Computed values

When rock-salt ScN is calculated with PBEsol, the isotropically averaged linear thermal expansion coefficient (TEC) at 300 K is 7.637 ×10⁻⁶ K⁻¹, the mode-averaged Grüneisen parameter at T = 300 K is 1.752, the CP(T = 300 K) is 38.16 J/(mol K) and the standard entropy at 298.15 K is 29.90 J/(mol K). Measurements on ScN (Fm-3m) find a linear thermal expansion coefficient of 8.4 10⁻⁶/K (face-centred cubic, 293 to 1343 K), a heat capacity of 37 J/(mol K) and a standard entropy of 7.1 cal/(mol K) (298 K). When Na7LiS4 (P-43m) is calculated with PBEsol, the orientationally averaged electronic relative permittivity εr,∞ is 3.590, the isotropically averaged linear thermal expansion coefficient (TEC) at 300 K is 26.90 ×10⁻⁶ K⁻¹, the CP(T = 300 K) is 289.6 J/(mol K), the standard entropy at 298.15 K is 371.2 J/(mol K), the long-wavelength index of refraction (isotropic average) is 1.895 and the optical anisotropy Δn (ne − no) is 0.000. We ran PET-OMAD-S (machine-learned potential) on rock-salt NbC (Fm3̄m) and found that its isotropically averaged linear thermal expansion coefficient (TEC) at 300 K is 8.560 ×10⁻⁶ K⁻¹, its mode-averaged Grüneisen parameter at T = 300 K is 2.392, its CP(T = 300 K) is 38.44 J/(mol K) and its standard entropy at 298.15 K is 40.44 J/(mol K). When it is measured, the linear thermal expansion coefficient is 7.21 10⁻⁶/K (as a mean over that range, from 296 to 1,273 K, by optical dilatometry, on a dense, pure sample), the heat capacity is 36.8 J/(mol K) (298 K) and the standard entropy is 35.4 J/(mol K) (298 K). When L12 TiRh₃ is calculated with PBEsol, the lowest zone-centre optic mode frequency (negative when imaginary) is 173.7 cm^-1, the isotropically averaged linear thermal expansion coefficient (TEC) at 300 K is 8.208 ×10⁻⁶ K⁻¹, the mode-averaged Grüneisen parameter at T = 300 K is 2.211, the CP(T = 300 K) is 97.44 J/(mol K) and the standard entropy at 298.15 K is 122.04 J/(mol K). We ran a learned potential, quasi-harmonic to first order, at constant pressure, on a structure that the potential relaxed and DFT didn't on LiNiGa₂ (Fm3̄m) and found that its constant-pressure heat capacity at 300 K from a machine-learning potential is 92.8 J/(mol K). When infinite-layer SrCuO₂ is calculated with PBEsol, harmonic, the upper edge of the PBEsol phonon spectrum is 521 cm^-1, the largest imaginary phonon frequency from PBEsol (shown as negative, 0 if none) is 0 cm^-1, the minimum PBEsol ω_opt at Γ (< 0 if imaginary) is 147 cm^-1 and the constant-volume heat capacity at 298 K (PBEsol, harmonic approximation) is 86.8 J/(mol K). We ran PBEsol on TlBiSe₂ (C2/m) and found that its isotropically averaged linear thermal expansion coefficient (TEC) at 300 K is 19.48 ×10⁻⁶ K⁻¹, its mode-averaged Grüneisen parameter at T = 300 K is 1.759, its CP(T = 300 K) is 101.16 J/(mol K) and its standard entropy at 298.15 K is 203.44 J/(mol K). When Nb₂WGe₂ (P4/mbm) (element: Ge) is calculated with a learned potential, harmonic, at constant volume, on a structure that the potential relaxed and DFT didn't, the MLIP harmonic CV(298 K) is 116.0 J/(mol K). When Mg₅PbBi₂ (R3̄m) is calculated with PET-OMAD, quasi-harmonic to first order, at constant pressure (on a structure that the potential relaxed and DFT didn't), the constant-pressure heat capacity at 300 K from a machine-learning potential is 196.0 J/(mol K). We ran LDA on KCl and found that its isotropically averaged linear thermal expansion coefficient (TEC) at 300 K is 28.73 ×10⁻⁶ K⁻¹, its mode-averaged Grüneisen parameter at T = 300 K is 1.512, its CP(T = 300 K) is 50.06 J/(mol K) and its standard entropy at 298.15 K is 77.40 J/(mol K). Experiment gives it a linear thermal expansion coefficient of 35.97 10⁻⁶/K (sylvite, 273 K), a Grüneisen parameter of 1.45 (halite), a heat capacity of 51.3 J/(mol K) (298 K) and a standard entropy of 82.55 J/(mol K) (298 K). When Hf₂Ti₄CN (Immm) is calculated with PBEsol, quasi-harmonic to first order, at constant pressure, the Cp at 300 K (PBEsol) is 169.6 J/(mol K). We ran r2SCAN, harmonic, at constant volume on Ta₂O₅ (I4̄) and found that its r²SCAN-calculated harmonic lattice heat capacity Cv at 298 K is 131.6 J/(mol K). In the lab, Ta2O5 (phase not stated) shows a heat capacity of 133.2 J/(mol K). We ran PET-OMAD-S (machine-learned potential) on alpha2-Ti₃Al (P = 3 GPa) and found that its lowest zone-centre optic mode frequency (negative when imaginary) is 122.0 cm^-1, its isotropically averaged linear thermal expansion coefficient (TEC) at 300 K is 8.182 ×10⁻⁶ K⁻¹, its linear thermal expansion coefficient perpendicular to the c axis at 300 K is 15.29 ×10⁻⁶ K⁻¹, its linear expansion coefficient α∥c at 300 K is -6.035 ×10⁻⁶ K⁻¹, its mode-averaged Grüneisen parameter at T = 300 K is 1.379 and its CP(T = 300 K) is 90.68 J/(mol K). Experimentally, Ti3Al (D0_19, P63/mmc) at ambient pressure has a linear thermal expansion coefficient of 12 10⁻⁶/K. Experimentally, Ti3Al (P63/mmc) at ambient pressure has a linear thermal expansion coefficient of 12 10⁻⁶/K (296 to 1273 K). When CsSiBr₃ (R3m) is calculated with PET-MAD, harmonic (on a structure that the potential relaxed and DFT didn't), the first phononic band gap edge ratio from a machine-learned interatomic potential (upper/lower, 1 when there is no gap) is 1.19, the MLIP zero-point energy E_ZPE is 19.3 meV atom⁻¹, the vibrational entropy at 298 K from a machine-learning potential is 261.5 J/(mol K) and the MLIP harmonic CV(298 K) is 120.0 J/(mol K). When TiNbSn (Pnma) (element: Sn) is calculated with PBEsol, harmonic, at constant volume, the constant-volume heat capacity at 298 K (PBEsol, harmonic approximation) is 69.9 J/(mol K). We ran PBEsol, harmonic on SrAu₂Al₂ (I4/mmm) (element: Au) and found that its PBEsol first phonon gap edge ratio (upper/lower, 1 if gapless) is 1.85, its phonon zero-point energy (ZPE) with the PBEsol functional is 27.9 meV atom⁻¹, its vibrational entropy at 298 K (PBEsol) is 192.0 J/(mol K), its Au-projected mean phonon frequency from PBEsol is 82 cm^-1, its gold mean force constant ⟨F⟩ calculated with PBEsol is 102 N/m and its Au RMS thermal displacement per Cartesian direction at 0 K from PBEsol is 0.0357 Å. We ran PET-OMAD, harmonic, at constant volume, on a structure that the potential relaxed and DFT didn't on Ag₂BaO₂ (I4₁/amd) (element: Ba) and found that its MLIP harmonic CV(298 K) is 111.5 J/(mol K). We ran PBEsol, quasi-harmonic to first order, at constant pressure on BeCN₂ (I4̄m2) and found that its Cp at 300 K (PBEsol) is 54.8 J/(mol K). We ran PET-OMAD-S (machine-learned potential) on TaHfC₂ (P4/mmm) and found that its lowest zone-centre optic mode frequency (negative when imaginary) is 152.3 cm^-1, its isotropically averaged linear thermal expansion coefficient (TEC) at 300 K is 6.135 ×10⁻⁶ K⁻¹, its linear thermal expansion coefficient perpendicular to the c axis at 300 K is 6.257 ×10⁻⁶ K⁻¹, its linear expansion coefficient α∥c at 300 K is 5.892 ×10⁻⁶ K⁻¹, its mode-averaged Grüneisen parameter at T = 300 K is 1.834 and its CP(T = 300 K) is 75.16 J/(mol K). When TaHfC2 (alloy, Fm-3m) is measured, the linear thermal expansion coefficient is 7.41 10⁻⁶/K (95.7% dense, 298 to 2273 K). We ran PET-MAD, harmonic (on a structure that the potential relaxed and DFT didn't) on PdCuBe₂ (Fm3̄m) (element: Pd) and found that its first phononic band gap edge ratio from a machine-learned interatomic potential (upper/lower, 1 when there is no gap) is 1.91, its MLIP zero-point energy E_ZPE is 51.1 meV atom⁻¹, its vibrational entropy at 298 K from a machine-learning potential is 97.6 J/(mol K), its MLIP harmonic CV(298 K) is 84.0 J/(mol K), its Pd phonon band center (MLIP) is 131 cm^-1 and its √⟨u²⟩ per Cartesian direction for Pd at T = 298 K (machine-learned force field) is 0.081 Å. We ran PBEsol on LiTiO₂ (I4₁/amd) and found that its lowest zone-centre optic mode frequency (negative when imaginary) is 224.3 cm^-1, its isotropically averaged linear thermal expansion coefficient (TEC) at 300 K is 11.42 ×10⁻⁶ K⁻¹, its mode-averaged Grüneisen parameter at T = 300 K is 1.698, its CP(T = 300 K) is 76.16 J/(mol K) and its standard entropy at 298.15 K is 57.36 J/(mol K). We ran r2SCAN, harmonic on LiAlS₂ (Pna2₁) and found that its upper-to-lower edge frequency ratio of the lowest phonon band gap (r2SCAN, 1 if no gap) is 1.18, its zero-point energy (ZPE) calculated with r2SCAN is 53.9 meV atom⁻¹ and its DFT (r2SCAN) vibrational entropy at T = 298 K is 89.2 J/(mol K). We ran harmonic phonons (r2SCAN, with PBEsol's Born charges) on Li₃Cu₂SbO₆ (C2/c) and found that its upper-to-lower edge frequency ratio of the lowest phonon band gap (r2SCAN, 1 if no gap) is 1, its zero-point energy (ZPE) calculated with r2SCAN is 65.6 meV atom⁻¹, its DFT (r2SCAN) vibrational entropy at T = 298 K is 221 J/(mol K) and its r²SCAN-calculated harmonic lattice heat capacity Cv at 298 K is 232 J/(mol K). When layered LiCoO₂ (element: Li) is calculated with r2SCAN+U, harmonic, at constant volume, the harmonic lattice specific heat at T = 298 K at the r²SCAN+U level is 69.2 J/(mol K). In the lab, it shows a heat capacity of 71.56 J/(mol K) (298.15 K, adiabatic calorimetry).